Crystal & Symmetry & Case & observed & Method & Remark & Result \\
\hline
patrónite (VS$_4$) & - & (10-1)-oriented surface, outermost layer S (out of 3 S), subsurface 2 S (out of 3 S) and S & - & r2SCAN+rVV10 & - & direction-averaged surface stress (tensile positive) 0.1 N/m \\
tetragonal CaYMg$_2$ & P4/mmm & - & - & DFT (r2SCAN) & - & electric field gradient (EFG) V$_{zz}$ at magnesium nuclei 0.10 ×10²¹ V/m²; Mg quadrupolar asymmetry parameter η$_Q$ 0.00; Mg quadrupolar coupling constant C$_Q$ (absolute value) 0.470 MHz; maximum magnesium nuclear quadrupole resonance (NQR) frequency 0.141 MHz \\
orthorhombic Sr$_2$SnS$_4$ & Ama2 & Sn antisite on the S site (Sn$_{S}$), site 8c at 0.05 0.27 0.16, in the growth that favours it most & - & r2SCAN+rVV10 with HSE06 band edges & - & defect formation energy at mid-gap 2.38 eV \\
ZrMoGe & Pnma & - & - & DFT (r2SCAN) & - & CIELAB lightness L* 77; CIELAB a* 0.00; b* 1; chroma C* 1 \\
monoclinic C$_2$SiGe$_3$ & Cm & - & - & PET-OMAD-S (machine-learned potential) & - & Voigt–Reuss–Hill shear modulus 63.19 GPa; Young's modulus (Voigt–Reuss–Hill average) 161.5 GPa; Voigt-Reuss-Hill Poisson ratio ν$_{VRH}$ 0.278; empirically estimated Vickers hardness 9.541 GPa; longitudinal sound speed in the polycrystalline material 6.310 km s⁻¹; v$_t$ (polycrystal) 3.498 km s⁻¹ \\
tetragonal HfFe$_4$Al$_8$ & I4/mmm & at 7.5 GPa & - & hybrid DFT (HSE06) & - & total magnetic moment per atom 0.57 μB/atom \\
monoclinic Ge$_4$SSe$_3$ & Pm & +1% uniaxial strain along [010] & - & mBJ & - & electron effective mass 0.29 mₑ \\
rhombohedral Y$_3$Mg$_7$Cu$_2$ & R-3m & - & - & DFT (r2SCAN) & - & E$_{form}$ -0.07 eV/atom \\
monoclinic Co$_2$Ni$_2$Si$_3$Ge$_5$ & Cm & neutral Ge antisite on the Si site (Ge$_{Si}$) (site 2 of 3), 36-atom cell & - & DFT (r2SCAN) & - & density of electronic states g(E) within roughly 0.4 eV on either side of the Fermi level 0.263 states/eV per atom \\
tetragonal Mo$_2$FeB$_2$ & P4/mbm & - & volume = 10.60 Å³/atom (diffraction) & DFT (PBEsol) & - & mean atomic volume 10.2 Å³/atom \\
antifluorite K$_2$ReCl$_6$ & Fm-3m & - & ordered moment = 2.7 μB (for Re, neutron diffraction) & r2SCAN+rVV10 & - & maximum spin moment within an atomic sphere 1.81 μB \\
tetragonal K$_2$HgSnSe$_4$ & I-42m & - & - & DFT (PBEsol) & without LO-TO splitting & highest Γ-point phonon frequency 232 cm^-1 \\
trigonal Ti$_2$MnF$_9$ & P-3m1 & - & - & DFT (PBEsol) & - & total magnetic moment per atom 0.50 μB/atom \\
NaSnAsSe3 & P21/m & - & - & r2SCAN+rVV10 & - & E$_{form}$ -0.54 eV/atom \\
BaPt3Ge3 & Pm-3n & - & - & DFT (r2SCAN) & - & density of states at the Fermi level 0.48 per eV per atom \\
Ba5Ti2As6 & Pbam & - & - & hybrid DFT (HSE06) & - & calculated E$_g$ (direct) 1.24 eV; calculated band gap with SOC 0.83 eV \\
Nb$_3$Os on α-Ga$_2$O$_3$ (11-20) & - & - & - & DFT (r2SCAN) & - & interfacial energy γ -1.52 J/m2 \\
tetragonal BiInO$_2$S & P4mm & - & - & AFQMC & - & cohesive energy per atom 4.043 eV/atom \\
TlCaLaCl6 & P-31c & - & - & r2SCAN+rVV10 & - & avg. Bader vol. (Tl) 33.1 Å^3; avg. Bader vol. (Ca) 13.1 Å^3; avg. Bader vol. (La) 21.0 Å^3; avg. Bader vol. (Cl) 36.3 Å^3 \\
cubic YZn$_2$ & Fd-3m & - & YZn2 (Imma): formation enthalpy = -143.8 kJ/mol (powder, 298 K, zinc vapour pressure by dew point) & DFT (r2SCAN) & - & E$_{form}$ -0.38 eV/atom \\
cubic Co$_5$MnSe$_8$ & F-43m & - & - & DFT (r2SCAN) & - & occupation n_3d per Co atom 7.7; band center ε_3d − E$_{VBM}$ of occupied Co states -1.76 eV; occupation n_3d per Mn atom 5.4; band center ε_3d − E$_{VBM}$ of occupied Mn states -3.07 eV; occupation n_4p per Se atom 4.6; band center ε_4p − E$_{VBM}$ of occupied Se states -3.57 eV \\
orthorhombic Ru$_2$CuAl$_3$ & Cmmm & - & - & HSE12s & - & wavenumber of the lowest-lying optical phonon at the Brillouin zone centre (negative if imaginary) 149.5 cm^-1 \\
monoclinic La$_2$In$_3$SnTe$_6$ & C2/m & - & - & r2SCAN+rVV10 & - & density of states at the Fermi level 0.38 per eV per atom \\
tetragonal LaAuAl$_3$ & I4mm & - & - & DFT (r2SCAN) & - & interband contribution to ε$_2$ at 3 eV 16; interband contribution to ε$_2$ at 5 eV 7.9 \\
hexagonal FeSi & P6/mmm & - & - & DFT (PBEsol) & - & mean atomic volume 12.6 Å³/atom \\
monoclinic Cu$_4$Zn$_2$SiGeS$_8$ & C2 & +3% uniaxial strain along [010] & - & hybrid DFT (HSE06) & - & maximum first-shell bond length around sulfur 2.362 Å \\
HgCd2Te3 & Cmc21 & holes & - & HSE06 with spin–orbit coupling & - & 900 K Seebeck coefficient when doped to 1e+18 carriers per cubic centimeter 506 μV/K; 900 K Seebeck coefficient when doped to 1e+19 carriers per cubic centimeter 408 μV/K; 900 K Seebeck coefficient when doped to 1e+20 carriers per cubic centimeter 220 μV/K; 900 K Seebeck coefficient when doped to 1e+21 carriers per cubic centimeter 73 μV/K \\
triclinic K$_2$GeTe$_3$ & P-1 & - & - & r2SCAN+rVV10 & - & Bader partial charge averaged over K sites 0.80 e; Bader partial charge averaged over Ge sites 0.45 e; Bader partial charge averaged over Te sites -0.69 e \\
tetragonal Ti$_2$FePdPt$_2$Al$_2$ & P-4m2 & - & - & DFT (r2SCAN) & - & normalized volume derivative of the magnetic moment, (V/M)(dM/dV) 1.48; bulk modulus B 185 GPa \\
SrFeIrP2 & I-4m2 & - & - & MACE-MPA-0 (machine-learned potential) & - & E$_{form}$ -0.81 eV/atom \\
hexagonal CuS & P6$_3$mc & - & CuS (P63/mmc): plasma energy = 4.02 eV (nanostructure, Drude fit) & DFT (r2SCAN) & - & unscreened Drude plasma energy 5.06 eV; ħω of the lowest plasmon 2.46 eV; transparency bandwidth above the plasmon resonance 0.05 eV; plasmonic quality factor −ε$_1$/ε$_2$ at 633 nm 4.8; absorptance averaged over the solar spectrum in the opaque limit 31 %; visible light transmittance of a 10 nm film 88 % \\
Cd2SnS4 & I-42m & - & - & DFT (PBEsol) & - & mean high-frequency relative permittivity 6.040; orientationally averaged refractive index in the long-wavelength limit 2.458; extraordinary minus ordinary refractive index 0.039 \\